Simulation summary

GGA-PBEsol predicts that FePt4PdP (P4/mmm) has an a of 3.886 Å, a c-axis length of 6.770 Å, a theoretical density of 15.81 g/cm^3 and an average nearest-neighbor distance of 2.515 Å.

revPBE+D3 gives CaGeO3 perovskite (Pnma) an a of 5.330 Å, a lattice parameter b of 7.495 Å and a c-axis length of 5.289 Å. Experiment gives it a = 5.27, b = 7.447, c = 5.261 Å (single crystal, 295 K, single-crystal X-ray diffraction, on the paper's own axes).

r²SCAN+D3(BJ) gives C28H12F4N4O2S2 (P-1) (at a pressure of 2 GPa) an a of 6.568 Å, a lattice parameter b of 7.620 Å, a c-axis length of 11.30 Å, a theoretical density of 1.864 g/cm^3, an average nearest-neighbor distance of 1.235 Å and a shortest N nearest-neighbour distance of 1.157 Å. In experiments on C28H12F4N4O2S2 (P-1), a = 7.971, b = 11.72, c = 7.066 Å (single crystal, 298 K, single-crystal X-ray diffraction, on the paper's own axes).

r²SCAN+D3(BJ) gives C7H5Br2NO2 (P-1) (uniaxial [010] strain of -1%) an a of 4.297 Å, a lattice parameter b of 8.586 Å, a c-axis length of 11.74 Å, a theoretical density of 2.406 g/cm^3, an average nearest-neighbor distance of 1.238 Å and a shortest Br nearest-neighbour distance of 1.890 Å. In the lab, C7H5Br2NO2 (P-1) shows a = 4.259, b = 8.674, c = 12.083 Å (single crystal, 293 K, single-crystal X-ray diffraction, on the paper's own axes).

r²SCAN predicts that TlI-type SnS has an a of 4.086 Å, a lattice parameter b of 11.80 Å, a c-axis length of 4.089 Å, a theoretical density of 5.076 g/cm^3, an average nearest-neighbor distance of 2.571 Å and a shortest Sn nearest-neighbour distance of 2.571 Å. Experimentally, SnS (herzenbergite, Pnma) has a density of 5.197 g/cm³ (calculated from cell, X-ray).

r²SCAN gives Mg3La2Pd2 (C2/m) an a of 10.54 Å, a lattice parameter b of 4.392 Å, a c-axis length of 7.877 Å, a theoretical density of 5.594 g/cm^3, an average nearest-neighbor distance of 2.871 Å and a β (conventional cell) of 113.4 degrees.

r²SCAN predicts that chlorine at the tellurium position (Cl(Te)) (site 1 of 6) in CdZn2Te3 (P3m1) (1/18 substitution) has an a of 4.438 Å, a c-axis length of 21.69 Å, a ⟨d⟩ from the doped site to its 4 NNs of 2.688 Å and a change in cell volume per atom of 0.355 %.

r²SCAN gives Mg3La4Ge (P4/mmm) (+1% (110) biaxial strain) an a of 4.001 Å, a c-axis length of 15.27 Å, a theoretical density of 4.763 g/cm^3, an average nearest-neighbor distance of 3.307 Å, a shortest Mg nearest-neighbour distance of 3.417 Å and a longest Mg bond length in the first coordination shell of 4.001 Å.

r²SCAN predicts that Y7Ir2Te2 (Imm2) has an a of 3.967 Å, a lattice parameter b of 15.74 Å, a c-axis length of 9.525 Å, a theoretical density of 7.047 g/cm^3, an average nearest-neighbor distance of 2.947 Å and a shortest Ir nearest-neighbour distance of 2.855 Å.

r²SCAN gives tin at the silicon position (Sn(Si)) in Ti2SiN (P6_3/mmc) (1/8 substitution) an a of 2.990 Å, a c-axis length of 12.89 Å, a ⟨d⟩ from the doped site to its 12 NNs of 2.870 Å and a change in cell volume per atom of 2.143 %.

r²SCAN predicts that gold at the silver position (Au(Ag)) in RhAgF6 (R-3) (1/4 substitution) has an a of 5.037 Å, a c-axis length of 14.49 Å, a ⟨d⟩ from the doped site to its 6 NNs of 2.176 Å and a change in cell volume per atom of -0.373 %.

r²SCAN predicts that Ru5RhPt2 (P3m1) has an a of 2.723 Å, a c-axis length of 17.52 Å, a theoretical density of 14.73 g/cm^3, an average nearest-neighbor distance of 2.635 Å, a shortest Rh nearest-neighbour distance of 2.684 Å and a longest Rh bond length in the first coordination shell of 2.723 Å.